Calculated properties

When KCrS2O8 (P-3) is calculated with DFT-PBEsol, the elastic constant C44 is 21.78 GPa, the largest spin moment on one atom is 2.767 μB, the magnetocrystalline anisotropy (positive for an easy axis) is 0.001 meV/atom, the magnetocrystalline anisotropy per volume (positive for an easy axis) is 0.013 MJ/m³, the orbital moment of the most magnetic element is -0.038 μB and the Poisson's ratio (Hill average) is 0.155. We ran DFT-r2SCAN on the (100) surface plane of LaIr2GaP (P4/nmm) (terminated by LaIr2GaP over LaIr2GaP) and found that its surface energy is 1.1 J/m2. When Ag2In3Sn3 (C222) is calculated with HSEsol, the density of states within about 0.4 eV of the Fermi level is 0.337 states/eV per atom. We ran DFT-r2SCAN on Bi2InS4F (C2/m) and found that its mean Bader basin volume (Bi) is 22.9 Å³, its mean Bader basin volume (In) is 14.9 Å³, its mean Bader basin volume (S) is 27.3 Å³ and its mean Bader basin volume (F) is 17.1 Å³. We ran DFT-PBEsol on In2B2As3Bi (Fmm2) and found that its energy of formation is 0.3 eV/atom. When HgCdBr3 (C2/m) is calculated with r²SCAN+rVV10, the distance to the next valence band is 0.09 eV. We ran HSE06+D3 on MgTe (F-43m) and found that its theoretical band gap is 3.5 eV. Measurements on MgTe (F-43m) find a band gap of 3.5 eV (quoted in the Experimental column of Table 1). When Ti3IrTe6 (R-3) is calculated with DFT-r2SCAN, the elastic constant (C11) is 98.9 GPa, the elastic constant (C12) is 23.1 GPa, the elastic constant (C13) is 39.9 GPa, the elastic constant (C33) is 103 GPa, the elastic constant (C44) is 53.9 GPa and the elastic constant (C14) is -1.2 GPa. We ran DFT-r2SCAN on Co3(N2H4)2(N3)6 (P21/c) and found that its mean electron mass is 11.00 m_e. When Tl2CuBrCl3 (Cmmm) is calculated with r²SCAN+U+rVV10, the energy above hull is 39 meV/atom, the density is 6.12 g/cm³ and the formation energy with spin-orbit coupling is -0.847 eV/atom. We ran r²SCAN+rVV10 on BaZrSb2 (R-3m) and found that its interband ε2 (0.5 eV) is 4.4, its interband ε2 (0.75 eV) is 18, its interband ε2 (1 eV) is 22, its interband ε2 (1.25 eV) is 18, its interband ε2 (1.5 eV) is 15 and its interband ε2 (2 eV) is 8.3. We ran r²SCAN+rVV10 on Sc5SbTe5 (C2/m) and found that its interband ε2 (0.5 eV) is 15, its interband ε2 (0.75 eV) is 7.0, its interband ε2 (1 eV) is 3.5, its interband ε2 (1.25 eV) is 4.1, its interband ε2 (1.5 eV) is 4.8 and its interband ε2 (2 eV) is 7.1. We ran DFT-PBEsol on Ba2Pt4GeSb3 (P-4m2) and found that its theoretical band gap is 0.0 eV. When LuCoAl (Amm2) is calculated with PBEsol+DMFT at 600 K with a fixed double counting, paramagnetic, the paramagnet's gap by DMFT is 0.0 eV, the mass enhancement by DMFT is 1.53, the electronic heat capacity coefficient γ by DMFT, per formula unit is 13.2 mJ/(mol K²), the largest instantaneous local moment along one axis by DMFT is 1.54 μB and the paramagnet's largest lasting local moment along one axis by DMFT is 0.54 μB. When NaLiUBr6 (P-31c) is calculated with r²SCAN+U, the sizes of spin moments (with spin-orbit coupling, U) is 1.85 μB and the net spin moment (with spin-orbit coupling) is 1.90 μB per formula unit. When Cu5Ga2S7 (C2) is calculated with DFT-r2SCAN, the band centre from the Fermi level (filled shells, S 3p) is -3.69 eV. We ran DFT-r2SCAN on the (10-12) surface plane of Hf5Sn4 (P63/mcm) and found that its work function is 3.9 eV. When Cs3SbBr6 (P42/m) is calculated with r²SCAN+rVV10, the band centre from the valence band top (filled shells, Br 4p) is -1.73 eV. We ran vdW-DF3-opt2 on Sb2Te2SeS (P-1) and found that its volume is 29 Å³/atom. We ran r²SCAN+rVV10 on AgScSe2(0001)/trigonal La2O3(0001) and found that its work of separation is 0.885 J/m², its shortest distance across is 2.17 Å and its interface dipole is 0.156 eV. When PtSiSb (Pbca) is calculated with DFT-r2SCAN, the bulk modulus is 135 GPa. When MgPbSSe (R3m) is calculated with DFT-PBEsol, the mean electron mass is 0.27 m_e. We ran r²SCAN+rVV10 and r²SCAN on SiSe2 (P21/c) and found that its electron Frohlich coupling is 0.676, its electron polaron binding is 31 meV and its mean longitudinal polar phonon is 46 meV. We ran r²SCAN shifted to the HSE06 gap on HgCrNpO6 (C2/c) and found that its theoretical onset above band gap is 0.29 eV, its onset of direct absorption at 10 per μm is 2.45 eV, its direct absorption at 589 nm is 1.1 per μm and its efficiency of an ideal solar cell 0.5 μm thick by direct absorption is 16.8 %.